Simulation summary

We ran HSE on Na₂PdC₄N₄ [I4̄] and found that its optical dielectric constant is 2.26, its lowest optical phonon frequency at Γ is 72 cm^-1 and its highest zone-centre vibrational frequency including the LO shift is 2270 cm^-1.
When TiCu₂Tl₂S₄ [P4₂/mcm] is calculated with r2SCAN+rVV10, the density is 6.08 g/cc, the energy above the convex hull of competing phases is -39 meV per atom and the cohesive energy is 4.18 eV per atom.
When TaZrGe₂ [P4/mmm] is calculated with MACE-MPA-0 (machine-learned potential), the E_f is -0.37 eV per atom.
Experiment gives In2HgTe4 (I-4) a density of 6.3 g/cm³ (defect chalcopyrite (uncertain)). When defect chalcopyrite In₂HgTe₄ is calculated with r2SCAN+rVV10, the density is 6.35 g/cc, the energy above the convex hull of competing phases is -23 meV per atom and the cohesive energy is 2.67 eV per atom.
We ran GGA-PBEsol on CuCdSi [P6₃/mmc] (remark: without LO-TO splitting) and found that its ω_max(Γ) is 313 cm^-1.
We ran r2SCAN+rVV10 on Ba₂AsBr [R3̄m] and found that its magnetization M is 0.00 Bohr magnetons per atom.
When hcp Al [P63/mmc] is calculated with r²SCAN, the ρ × λ parallel to the c axis is 4.556 10⁻¹⁶ Ω m².
When PbCO3 [R3m] (gap: HSE06, wavelength: 589, thickness: 500) is calculated with r2SCAN+rVV10 with independent particles and HSE06's gap, where absorption reaches 1 per μm (remark: by direct transitions alone, 0.08 eV above the indirect gap), the E(α = 1 μm⁻¹) is 4.90 eV.
In experiments on B2O3 (amorphous), the bulk modulus is 12.1 GPa (293 K). When B₂O₃ (boron trioxide) [Cmcm] is calculated with r2SCAN+rVV10, the bulk elastic modulus is 60 GPa.
When a sheet of HfTe₂ (hafnium ditelluride) [P3̄m1] (2 layers) is calculated with PBE+D3(BJ), the cleavage energy is 0.54 J/m2.
When BP (zinc blende, F-43m) is measured, the highest zone-centre phonon is 794 cm⁻¹ (300 K, Raman scattering). When wurtzite BP [P63mc] is calculated with GGA-PBEsol (remark: without LO-TO splitting), the ω_max(Γ) is 807 cm^-1.
Measurements on unstrained SrS (NaCl type, Fm-3m) find a smallest direct gap of 4.83 eV (single crystal, 2 K, direct gap at X point). When rock salt strontium sulfide (+3% shear strain between [001] and [110]) is calculated with GGA-PBE, the calculated minimum direct band gap is 2.901 eV.
When MgTiO3 (R-3) is measured, the formation enthalpy is -1570 kJ/mol (298 K, Kubaschewski's thermochemical tables). When orthorhombic perovskite magnesium titanate is calculated with r2SCAN+U, the E_f is -3.17 eV per atom.
When BeIr₃Pa [Pm3̄m] is calculated with r²SCAN, the E_f is -0.59 eV per atom.
We ran HSE on Te₄I₃Cl [P1̄] and found that its calculated band gap is 1.73 eV.
We ran GGA-PBE on Li2ZrMoO6 [R3] (+3% shear strain between [11-20] and [0001]) and found that its calculated minimum direct band gap is 2.702 eV.
We ran r²SCAN on γ-titanium aluminide [P4/mmm] (-1.5% biaxial strain in the (001) plane) and found that its lowest zone-centre optic mode frequency (negative when imaginary) is 276.7 cm^-1.
When HgXe [Pm-3m] is calculated with r2SCAN+rVV10, the magnetization M is 0.00 Bohr magnetons per atom.
When BaLiSb [P6₃/mmc] is calculated with PET-OMAD-S (machine-learned potential), the C44 is 25.50 GPa, the νH is 0.197, the longitudinal sound speed in the polycrystalline material is 3.599 km s⁻¹, the polycrystalline shear wave velocity is 2.211 km s⁻¹ and the θD from elastic constants is 231.9 K.
When Tl₂SnCl₆ (thallium hexachlorostannate) [Fm3̄m] is calculated with HSE, the calculated band gap is 3.47 eV.
When Tl₄Te₃ [I4̄3d] is calculated with a learned potential, at 300 K with vibrations, on a structure that the potential relaxed and DFT didn't, the finite-temperature volume V at 300 K (MLIP, vibrations included) is 31.80 Å³/atom.
When SeBr₂ (selenium dibromide) [Pbcn] is calculated with r2SCAN+D4, the calculated band gap is 1.32 eV.
We ran GGA-PBE on ZnGa2Se4 [I-4] (on the lattice of ZnGa2S4) and found that its me* is 0.14 mₑ.
When TlPtK [Pnma] is calculated with r²SCAN, the λ⟨ω²⟩ is 15 meV² and the ω_log (r2SCAN) is 6.3 meV.
We ran DFT-LDA on a sheet of 3R-MoS2 [R3m] (3 layers) and found that its cleavage energy is 0.21 J/m2.
We ran r2SCAN+rVV10 on Nb₂Bi₂PbS₄ [R3̄m] and found that its density is 7.61 g/cc, its energy above the convex hull of competing phases is 63 meV per atom, its cohesive energy is 4.64 eV per atom and its DOS at EF is 0.38 per eV per atom.
When FeCuBr₄ [P4̄2c] is calculated with r2SCAN+U+rVV10, the V/N is 27.8 Å³/atom.
We ran r2SCAN+rVV10 on AlAuLi₂As₂ [Ibam] and found that its calculated lowest direct bandgap is 0.57 eV.
When Ru3Cu [P-6m2] is calculated with GGA-PBEsol, the mean ρ0 × λ over crystal directions is 6.376 10⁻¹⁶ Ω m², the bulk resistivity × MFP, basal plane is 5.468 10⁻¹⁶ Ω m², the ρ × λ parallel to the c axis is 9.544 10⁻¹⁶ Ω m², the νH is 0.289, the longitudinal sound speed in the polycrystalline material is 6.273 km s⁻¹ and the polycrystalline shear wave velocity is 3.416 km s⁻¹.
We ran r2SCAN+D4 on NH₃OF₄ [R3] and found that its E_f is -1.27 eV per atom.
When KSi2BO6 [R3] is calculated with HSE, the calculated lowest direct bandgap is 6.54 eV.
We ran GGA-PBEsol on MoTiGe₂ [P4mm] and found that its unit-cell edge length a is 3.363 Å, its cell length c is 5.375 Å, its density is 7.895 g/cc and its average nearest-neighbor distance is 2.659 Å.